Reported measurements

As measured, Po (α simple cubic, Pm-3m, 1 atom) is found to have a unit cell volume of 37.9 Å³.
AgIO4 (scheelite type, I41/a, Z = 4) was studied experimentally, and its unit cell volume equals 346.3 Å³.
As measured, FeBr2 (hexagonal, P-3m1, 3 atoms per cell) is found to have a unit cell volume of 74.75 Å³.
CrN (rock salt (B1), Fm-3m, Z = 4, powder, varies with formation temperature, X-ray diffraction) was studied experimentally, and its unit cell volume equals 71.37 Å³.
As measured, U2Cr3Si (MgZn2 type, P63/mmc, Z = 2) is found to have a unit cell volume of 188 Å³.
As measured, GdFe3(BO3)4 (trigonal low-temperature phase, P3121, Z = 3, single crystal, 90 K, single-crystal X-ray diffraction) is found to have a unit cell volume of 593.7 Å³.
As measured, Y3Fe5O12 (garnet, Ia-3d, Z = 8, X-ray diffraction) is found to have a unit cell volume of 1881 Å³.
HgSe (tiemannite, sphalerite type, F-43m, 8 atoms per cell) was studied experimentally, and its unit cell volume equals 224 Å³.
RbI (Fm-3m, Z = 4, diffraction) was studied experimentally, and its unit cell volume equals 395.8 Å³.
MnFe2O4 (Fd-3m, Z = 8) was studied experimentally, and its unit cell volume equals 614.1 Å³.
As measured, TiO (NaCl type, Fm-3m, Z = 4, disordered vacancies, about 15% on both sites, X-ray diffraction) is found to have a unit cell volume of 73.11 Å³.
SrTa2O6 (Pnma, 36 atoms per cell, diffraction) was studied experimentally, and its unit cell volume equals 472.5 Å³.